Computed values

AlAs4Ga2In in P-42m, tetragonal / r2SCAN+rVV10 (remark: doubtful: it includes the strain energy of another functional's geometry) / formation energy per atom -0.44 eV atom⁻¹
NaSbZn in P4/nmm, tetragonal / phonons alone in PBEsol, at 300 K / electronic mean free path ℓ at T = 300 K 4.9 nm
AgP2 in P2_1/c, monoclinic / the Wannier-Mott model (on r2SCAN's masses and permittivity) / Wannier exciton Bohr radius aX 34.0 angstrom / Wannier–Mott exciton Rydberg energy Ry* 0.017 eV
K in Im-3m, -2.4% biaxial strain in the (110) plane, other dimensions held / PBE+D3(BJ) / density of electronic states g(E) within roughly 0.2 eV on either side of the Fermi level 0.714 states/eV per atom / mean Fermi speed 8.368 10⁵ m/s / isotropically averaged Drude plasma energy 4.352 eV / direction-averaged ρλ 20.72 10⁻¹⁶ Ω m² / strain energy 2.693 meV/atom / average of the two in-plane principal stresses (tension taken as positive) -0.256 GPa [experiment: unstrained K (Im-3m): plasma energy = 3.94 eV (from optical plasma edge, core polarisation neglected)]
Ge2Si in I41/amd, +3% biaxial strain in the (001) plane / LAK / strain energy 18.54 meV/atom / average of the two in-plane principal stresses (tension taken as positive) 4.153 GPa
NiS2Ti in P3m1, trigonal / DFT-PBEsol / mean atomic volume 15.0 Å3/atom
TiPdGe in F-43m / GW (G0W0@PBE) / theoretical direct gap Eg,dir 1.868 eV
CaCuP in P6_3/mmc, hexagonal / PBE0 / theoretical E_gap 1.21 eV [experiment: CaCuP (hexagonal, planar Cu-P sheets, P63/mmc): band gap = 0.9 eV (film, optical transmission and reflection)]
CGe3 in P-6m2, hexagonal / PBE+D3(BJ) / density of electronic states g(E) within roughly 0.2 eV on either side of the Fermi level 0.240 states/eV per atom
bcc Mo, at 7.5 GPa / PW91+SOC / theoretical E_gap 0.00 eV [experiment: Mo (Im-3m) at ambient pressure: band gap = 0 eV (a metal, no gap)]
B2Co8LuTh in Cmmm, orthorhombic / DFT (r2SCAN) / density 10.14 g/cm^3 / E_hull (compound itself excluded from the hull) 36 meV/atom / cohesive energy per atom 5.27 eV atom⁻¹ / density of states at the Fermi energy 0.72 per eV per atom
La3Lu in Pm-3m / anisotropic Eliashberg theory in PBEsol / critical temperature within the anisotropic Migdal–Eliashberg formalism 4.9 K
F5GeK in P6_3/mmc, hexagonal / DFT-PBE / density 1.53 g/cm^3 / E_hull (compound itself excluded from the hull) 7 meV/atom / cohesive energy per atom 4.08 eV atom⁻¹
NaLi2Fe3O6 in C2/m / DFT (r2SCAN) / formation energy per atom -1.81 eV atom⁻¹
CNb in Cmcm, orthorhombic / DFT-PBE / formation energy per atom -0.27 eV atom⁻¹ [experiment: CNb (Fm-3m): formation enthalpy = -140.7 kJ/mol, or -0.7291 eV/atom (298 K)]
InN3Y2 in P-3m1, trigonal / PET-OMat-S (machine-learned potential) / polycrystalline shear modulus in the Voigt-Reuss-Hill approximation 85.17 GPa / Hill Young's modulus EH 215.3 GPa / stiffness matrix element C11 293.8 GPa / stiffness matrix element C12 94.09 GPa / stiffness matrix element C13 77.87 GPa / stiffness matrix element C33 280.6 GPa
AuPtSbTe3 in P3m1, trigonal / DFT (r2SCAN) / phonon-limited electrical resistivity at 300 K in the lowest-resistivity direction 27.95 μΩ·cm / maximum-to-minimum directional resistivity ratio 1.05 / ρph(77 K) from Ziman's formula with r2SCAN 5.98 μΩ·cm / phonon-limited (1/ρ)(dρ/dT) at T = 300 K from r2SCAN 0.34 % per K / Drude relaxation time at 300 K (r2SCAN) 7.0 fs / ħω_p (r²SCAN) 4.96 eV
Rb4Te4Ti in I-42m, tetragonal / hybrid DFT (HSE06) / theoretical E_gap 2.30 eV
O2PtRh in R-3m, rhombohedral / DFT (r2SCAN) / magnetic moment 0.00 Bohr magnetons per atom
F5OV2 in C2, monoclinic / r2SCAN+U / density 3.55 g/cm^3 / E_hull (compound itself excluded from the hull) 13 meV/atom
Sb7Y in Pm-3m, cubic / DFT-PBE / formation energy per atom -0.16 eV atom⁻¹
Au2O16S4Sr in C2/c, monoclinic / hybrid DFT (HSE06) / theoretical E_gap 3.54 eV
zinc-blende GaAs in F-43m, -4.5% biaxial strain in the (001) plane / Tersoff (force field) / strain energy 42.64 meV/atom / average of the two in-plane principal stresses (tension taken as positive) -7.127 GPa
CGa2S in P6_3/mmc, hexagonal, lattice fixed to that of Ti2CS / DFT (r2SCAN) / density of electronic states g(E) within roughly 0.2 eV on either side of the Fermi level 0.133 states/eV per atom
Br2LaY in P-3m1, trigonal / r2SCAN+rVV10 / formation energy per atom -1.42 eV atom⁻¹
AlK4NaS4 in I222, orthorhombic / a calculation of effective masses (r2SCAN on HSE06's structure, without spin-orbit coupling) / smallest principal effective mass of holes 2.26 m_0 / largest principal effective mass of holes 17.37 m_0 / VB1–VB2 splitting at the VBM 0.27 eV / minimum vertical separation between the two lowest conduction bands near the CBM (r2SCAN) 1.55 eV / minimum splitting between the top two valence bands near the VBM 0.11 eV / energy of the lowest opposite-spin conduction state above the conduction band minimum 0.00 eV
CoO4Te in I4_1md, tetragonal / hybrid DFT (HSE06) / Eg^HSE06 0.53 eV [experiment: CoO4Te (dirutile-type monoclinic, P21/c): band gap = 2.42 eV (optical absorption spectroscopy)]
CaH6IrK3 in P312, trigonal / DFT (r2SCAN) / mean atomic volume 28.4 Å3/atom
PdS4Zr2 in Pm, monoclinic / vdW-DF3-opt2 / mean atomic volume 20.5 Å3/atom
Cu-doped ZnTe (10^16.9 cm⁻³) grown at 600 °C with an anion share of 0.98 / VASP (PBEsol with hybrid band edges) (remark: in holes, at the solubility limit) / doping limit in cm⁻³ (log10) 18.24
AsPt5Zn in P4/mmm, tetragonal / DFT (r2SCAN) / mean atomic volume 15.7 Å3/atom
TlSe-type InSe2Tl / DFT-PBEsol / lowest optical-branch frequency at the BZ center (negative for an imaginary mode) 18.63 cm-1 / mean κ_lat (T = 300 K) 0.612 W m⁻¹ K⁻¹ / κL (⊥ c, 300 K) 0.318 W m⁻¹ K⁻¹ / lattice thermal conductivity κL along c at 300 K 1.201 W m⁻¹ K⁻¹ / lattice thermal conductivity (κxx + κyy + κzz)/3 at 300 K with one isotope per element 0.616 W m⁻¹ K⁻¹